Calculated properties

[r2SCAN meta-GGA] GaAlN2 (P4/mmm), -3% uniaxial strain along [001]: lowest zone-center optical phonon frequency (negative if imaginary) = 218.6 1/cm
[DFT (PBE)] ZrVC2 (No. 123): atomic volume = 11.1 Å³/atom
[PBEsol+D3(BJ)] beryllium chloride (No. 164), two-dimensional crystal, 2L: cleaving energy = 0.31 J/m^2
[r2SCAN meta-GGA] Hf5GaSn3 (P63/mcm): atomic volume = 20.7 Å³/atom
[PET-OMat-S (machine-learned potential)] AlB2-type MgB2 (P6/mmm), -0.8% biaxial strain in the (11-20) plane: lowest zone-center optical phonon frequency (negative if imaginary) = 329.3 1/cm
[r2SCAN+rVV10] CsBSe3 (No. 9): ρ = 4.44 g/cm³, E_hull (compound itself excluded from the hull) = 6 meV/atom, E_coh per atom = 3.74 eV atom⁻¹
[r2SCAN with the coupling to phonons] LaRhH3 (No. 221): r2SCAN Sommerfeld coefficient = 5.84 mJ/(mol K²)
[r2SCAN+rVV10 with independent particles and HSE06's gap] ZnSe6 (C2), gap: HSE06, wavelength: 589, thickness: 500: IPA optical dielectric constant = 10.86
[r2SCAN meta-GGA] TiNbO2 (No. 166): ρ = 6.08 g/cm³, E_hull (compound itself excluded from the hull) = 53 meV/atom, E_coh per atom = 6.68 eV atom⁻¹, N(E_F) = 0.43 per eV per atom
[DFT (PBEsol)] zircon-type YAsO4 (I41/amd): calculated band-gap energy = 3.75 eV
[GFN1-xTB (tight binding)] WMoS4 (No. 164), -3% (0001) biaxial strain, out-of-plane dimension fixed: strain energy = 22.40 meV/atom, average in-plane stress (tensile positive) = -7.361 GPa
[DFT (PBE)] ZrTa3C4 (Pm-3m): atomic volume = 11.6 Å³/atom
[DFT (PBEsol)] VCoSi (I-4m2), Ta substituting for V, under -1% of biaxial strain in the (001) plane (on the ordered crystal's own axes), 1 in 8: substitutional energy = 0.07 eV
[PBEsol+DMFT at 600 K with a fixed double counting, paramagnetic] Mn2Au (No. 139), double counting: fixed, kelvin: 600: energy gap from paramagnetic DMFT = 0.0 eV, largest dynamically screened local magnetic moment along a single axis in the paramagnetic phase (DMFT) = 3.7 μB, largest single-axis instantaneous local moment from dynamical mean-field theory = 3.82 μB; vs observed: Mn2Au (tetragonal I4/mmm): band gap = 0 eV (metallic, no gap)
[DFT (PBEsol)] hexagonal niobium diboride, +1% axial strain in the [11-20] direction: lowest zone-center optical phonon frequency (negative if imaginary) = 423.1 1/cm, dimensionless electron–phonon coupling λ_el-ph = 0.697, electron mean free path λ (300 K) = 7.740 nm; vs observed: unstrained NbB2 (P6/mmm): electron–phonon coupling constant = 0.36 (polycrystal, by McMillan's formula, McMillan formula from calorimetric Tc and Debye temperature)
[r2SCAN meta-GGA] VFe2B2 (Pmmn): ρ = 6.58 g/cm³, E_hull (compound itself excluded from the hull) = 39 meV/atom, E_coh per atom = 5.75 eV atom⁻¹, N(E_F) = 0.34 per eV per atom
[r2SCAN meta-GGA] lithium carbodiimide (No. 194): net spin moment = 0.00 Bohr magnetons per atom
[r2SCAN meta-GGA] hexavanadium tridecaoxide (No. 8): formation energy = -2.55 eV atom⁻¹; vs observed: V6O13 (C2/m): formation enthalpy = -4455 kJ/mol, or -2.4302 eV/atom
[r2SCAN+rVV10] Pd2Se3S (No. 4): ρ = 6.28 g/cm³, E_hull (compound itself excluded from the hull) = 16 meV/atom
[r2SCAN+rVV10] Ba2MgTeO6 (Fm-3m): calculated band-gap energy = 2.96 eV
[r2SCAN+rVV10] K2SnSe3 (No. 2): net spin moment = 0.00 Bohr magnetons per atom
[r2SCAN] WS2:Nb (N_Nb = 10^20.6 cm⁻³, T_growth = 1100 °C, anion share = 0.8): log₁₀(p/cm⁻³) = 20.60, thermodynamic supersaturation = -0.207 eV
[r2SCAN with the coupling to phonons] IrHg4 (No. 229): r2SCAN Sommerfeld coefficient = 6.95 mJ/(mol K²)
[r2SCAN meta-GGA] CaSc2S4 (No. 63): ion-clamped dielectric constant (r²SCAN) = 6.88